First-principles data

a photodiode's simulation (drift-diffusion, with HSE06's gap and AMSET on r2SCAN's bands) gives Bi2K4O5 (space group #2) a photodiode bandwidth of 0.15 GHz, a bandwidth-efficiency product of 0.15 GHz, a saturation current density of 9.7 A/cm² and a quantum efficiency at 248 nm of 100 %.
DD-RSH-CAM predicts that a vacancy on the O sublattice (V_O) in indium formate (space group #173) (Wyckoff 6c, x = 0.15, y = 0.54, z = 0.93) has a transition level above valence band (+2/0) of 4.43 eV and a transition level below conduction band (+2/0) of 5.50 eV.
r2SCAN+rVV10 with HSE06 band edges predicts that a P41212 TeO2(101)/P-31m CaSb2O6(11-20) junction has a valence offset (film less substrate) of 1.56 eV and a conduction offset (film less substrate) of 0.883 eV.
r²SCAN gives HfZrMoN3 (space group P-6m2) (remark: doubtful) a resistivity at 300 K of 184 μΩ cm.
r2SCANh predicts that Bi2Mg2Ca (space group #164) (lattice parameters and atomic positions from r2SCAN+rVV10) has a computed least direct gap of 1.51 eV.
r²SCAN gives Mo2LaCsO8 (space group #164) a volume of 23 Å³ per atom.
r²SCAN gives Pd3NiGe4 (space group #6) a mean Bader charge (Ni) of -0.10 e, a mean Bader charge (Pd) of -0.38 e and a mean Bader charge (Ge) of 0.31 e.
r2SCAN+U+rVV10 predicts that AlCrCl6 (space group C2) has a hole mass within layers of 4.4 m_e, a hole density of states mass of 3.8 m_e, an effective density of valence states at 300 K of 1.9e+20 per cm³, a distance to the next valence band of its spin of 0.08 eV and a distance to the valence top of the other spin of 0.33 eV.
r2SCAN+rVV10 predicts that La4As3F (space group #65) has a bulk modulus of 65 GPa.
r2SCAN+rVV10 with HSE06 band edges predicts that the Fm-3m TiC(100)/Fm-3m Mg2Sn(110) interface (remark: this method failed a lab check: a barrier's change between two metals on one substrate) has an electron barrier of -0.195 eV and a hole barrier of 0.236 eV.
r2SCAN+D3(BJ) predicts that AlSe (space group P63mc) (on the lattice of GaSe) has a computed smallest direct gap of 2.516 eV.
r²SCAN predicts that Y3GaS6 (space group Cmc21) has a static dielectric constant of 13.
HSE predicts that IrCs2OCl5(001) (space group #63) (17.3 Å thin film) has a net magnetic moment of 0.2 μB per atom.
HSE gives Sr on the Ag site (Sr_Ag) in Ga2Ag2TeSe3 (space group #5) a transition level above valence band (+1/0) of 1.35 eV and a transition level below conduction band (+1/0) of 0.01 eV.
rev-vdW-DF2 gives As on the Sb site (As_Sb) in tetradymite-type Sb2SeTe2 (12.5% As doping) a computed gap between filled and empty levels of 0.167 eV.
r²SCAN gives NH4GdP4O12 (space group C2/c) a volume of 11 Å³ per atom. In experiments on it, the volume is 11.09 Å³/atom (293 K, diffraction).
r²SCAN gives Sc8As3PS3 (space group #166) a field gradient Vzz (As) of 1.59 ×10²¹ V/m², a field gradient's asymmetry (As) of 0.72, a quadrupole coupling size (As) of 12.0 MHz, a highest NQR line (As) of 6.48 MHz, a field gradient Vzz (P) of -0.24 ×10²¹ V/m² and a field gradient's asymmetry (P) of 0.00.
r²SCAN gives In2Pt2Pd (space group #15) an electrons per atom (filled shells, In 5p) of 2.1 and a band centre from the Fermi level (filled shells, In 5p) of -4.23 eV.
r2SCAN+U predicts that Sr4CrMoO8 (space group C2/m) has a rms displacement along one axis at 298 K (Sr) of 0.078 Å, a rms displacement along one axis at 298 K (Cr) of 0.056 Å, a rms displacement along one axis at 298 K (Mo) of 0.054 Å and a rms displacement along one axis at 298 K (O) of 0.086 Å.
r²SCAN predicts that Tc2Os2C (space group P63/mmc) has a net magnetic moment of 0.0 μB per atom.
r²SCAN predicts that ZnHgSSe (space group #160) ((0001)-plane biaxial strain: -1%) has a lowest optical phonon at the zone centre (negative if imaginary) of 17.97 cm⁻¹.
RPBE gives Cd5Sc(010) (space group #65) (remark: on (010), C next to Cd, O to Cd and Sc) a barrier to splitting gaseous CO2 in RPBE of 1.397 eV.
HSE06 + spin-orbit coupling predicts that electrons in the conduction band of tribarium tungstate (space group #225) has a highest power factor over relaxation time (300 K) of 13 ×10¹⁰ W/(m K² s), a highest power factor over relaxation time (600 K) of 36 ×10¹⁰ W/(m K² s) and a highest power factor over relaxation time (900 K) of 60 ×10¹⁰ W/(m K² s).
r2SCAN+rVV10 gives UBi2Tl3Te6 (space group #12) a computed band gap of 0.3 eV.